DFT results

MS0 predicts that tetragonal SrPd2GeP (I4mm) (remark: doubtful: it includes the strain energy of another functional's geometry) has an E_f of -0.79 eV per atom.
r2SCAN+rVV10 with HSE06 band edges gives F-43m BeS (100) with a Fd-3m HfMo2 (100) overlayer (remark: this method failed a lab check: a barrier's change between two metals on one substrate) an n-SBH of 1.30 eV and a p-SBH of 2.78 eV.
PBEsol predicts that Mn3Pt5 (Cmmm) has a spin-resolved plasma frequency (majority channel) of 3.4 eV, a majority-spin density of states at the Fermi level of 0.20 per eV per atom, an e–ph coupling parameter λ_maj of majority-spin electrons of 0.15, a spin-resolved λtr for the majority channel of 0.15, a ħω_p (minority spin) of 2.6 eV and a minority-spin electronic density of states N_↓(EF) of 0.26 per eV per atom.
r²SCAN gives monoclinic silver neptunium oxide (AgNpO4) (P21/c) a compression modulus of 69 GPa.
r²SCAN gives tetragonal Rh-Ir-Pt compound RhIrPt (P4/nmm) an absorptive part of the interband relative permittivity at 3 eV of 14 and an absorptive part of the interband relative permittivity at 5 eV of 4.3.
r2SCAN with HSE06 band edges predicts that Li incorporated on the Ca sublattice in triclinic Ca5Ge3O11 (P-1) (site multiplicity 2, Wyckoff letter i, coordinates 0.07, 0.45, 0.75) has a (0/-) CTL above the VBM of 1.44 eV and a (0/-) CTL below the CBM of 3.75 eV.
r²SCAN gives tetragonal iron cobalt germanide (Fe3Co4Ge) (P4/mmm) (at 8 GPa) a cell parameter a of 3.978 Å, a c lattice constant of 5.632 Å, a D_calc of 8.865 g cm⁻³ and a mean distance to the closest neighbouring atom of 2.431 Å.
revPBE0 predicts that rhombohedral scandium indium sulfide (ScInS3) (R3c) (lattice fixed to that of ScBiS3) has a computed band-gap energy of 2.93 eV.
r2SCAN+rVV10 predicts that trigonal bismuth telluride (P-3m1) has a bulk-to-shear modulus ratio of 1.97, a longitudinal wave velocity of 2.52 km s⁻¹, a transverse speed of sound of 1.39 km s⁻¹, an average speed of sound of 1.55 km s⁻¹, a Debye temperature of 140 K and a minimum lattice thermal conductivity of 0.27 W/m-K. Experimentally, Bi2Te3 (R-3m) has a longitudinal speed of sound of 2.8 km/s (polycrystal, 300 K, resonant ultrasound), a transverse speed of sound of 1.55 km/s (polycrystal, 300 K, resonant ultrasound), a mean speed of sound of 1.75 km/s (powder, 20 K, Debye average from the Debye level in nuclear inelastic scattering) and a Debye temperature of 155 K (calorimetric, low-temperature limit).
r²SCAN gives orthorhombic Y-Mg-Sn compound Y4MgSn4 (Pnma) a computed band-gap energy of 0.00 eV.
r2SCAN with HSE06 band edges predicts that a vacancy on the O sublattice in monoclinic Zn4O(AsO4)2 (P21/c) (Wyckoff site 4e at 0.49, 0.17, 0.01, growth conditions giving the lowest defect formation energy) (remark: further charges may be stable) has an energy of defect formation with the Fermi level at the gap centre of 0.73 eV.
r2SCAN+rVV10 gives the Sb (0001)/single-layer GaSe junction an unrelaxed separation energy per unit area of 0.208 J/m², a sheet-to-surface distance of 3.585 Å, a contact work function of 4.250 eV and a change in vacuum level upon adsorption of the 2D material of -0.094 eV.